Computed values

When Ba$_2$SeBr$_2$ (space group R$\bar{3}$m, No. 166) is calculated with r2SCAN with spin–orbit coupling, the r2SCAN gap with the coupling is 3.42 eV.

We ran r2SCAN with spin–orbit coupling on CsH$_4$F$_5$ (space group I4$_1$/a, No. 88) and found that its r2SCAN gap with the coupling is 8.22 eV.

When cesium silver aluminum chloride (Cs$_2$AgAlCl$_6$) (space group P$\bar{3}$m1, No. 164) is calculated with r2SCAN with spin–orbit coupling, the r2SCAN gap with the coupling is 4.07 eV.

When SrTeS2 (space group C2/c) is calculated with r2SCAN with spin–orbit coupling, the r2SCAN gap with the coupling is 0.93 eV.

When C$_{40}$H$_{24}$S$_2$ (space group P$\bar{1}$, No. 2) is calculated with r2SCAN with spin–orbit coupling, the r2SCAN gap with the coupling is 0.92 eV. Measurements on C40H24S2 (P-1) find an optical gap of 1.81 eV (film, UV-vis absorption onset).

We ran r2SCAN with spin–orbit coupling on K3CuS2 (space group R-3c) and found that its r2SCAN gap with the coupling is 2.56 eV.

We ran r2SCAN with spin–orbit coupling on Li2CeSnCl8 (space group P-1) and found that its r2SCAN gap with the coupling is 0.40 eV.

When Cs$_2$CdBr$_4$ (caesium tetrabromocadmate) (space group P2$_1$/c, No. 14) is calculated with r2SCAN with spin–orbit coupling, the r2SCAN gap with the coupling is 3.90 eV.

We ran r2SCAN with spin–orbit coupling on Sr$_3$As$_2$ (tristrontium diarsenide) (space group I$\bar{4}$2d, No. 122) and found that its r2SCAN gap with the coupling is 0.23 eV.

We ran r2SCAN with spin–orbit coupling on WMoSe3S (space group P3m1) and found that its r2SCAN gap with the coupling is 0.58 eV.

We ran r2SCAN with spin–orbit coupling on cubic trisodium antimonide and found that its r2SCAN gap with the coupling is 1.03 eV. When Na3Sb (α, P63/mmc) is measured, the band gap is 1.1 eV.

We ran r2SCAN with spin–orbit coupling on barium zinc selenide (BaZnSe$_2$) (space group Pmc2$_1$, No. 26) and found that its r2SCAN gap with the coupling is 1.44 eV.

We ran r2SCAN with spin–orbit coupling on thallium strontium cadmium chloride (Tl$_2$SrCdCl$_6$) (space group R$\bar{3}$, No. 148) and found that its r2SCAN gap with the coupling is 4.33 eV.

We ran r2SCAN with spin–orbit coupling on Na2Ga2SeS2 (space group C2/m) and found that its r2SCAN gap with the coupling is 2.20 eV.

We ran r2SCAN with spin–orbit coupling on TlAgB$_2$Cl$_8$ (space group R$\bar{3}$, No. 148) and found that its r2SCAN gap with the coupling is 4.28 eV.

When C$_{12}$H$_{16}$CdN$_2$O$_8$ (space group C2/m, No. 12) is calculated with r2SCAN with spin–orbit coupling, the r2SCAN gap with the coupling is 3.67 eV.

When yttrium indium selenide (YIn$_3$Se$_6$) (space group P2$_1$/m, No. 11) is calculated with r2SCAN with spin–orbit coupling, the r2SCAN gap with the coupling is 0.72 eV.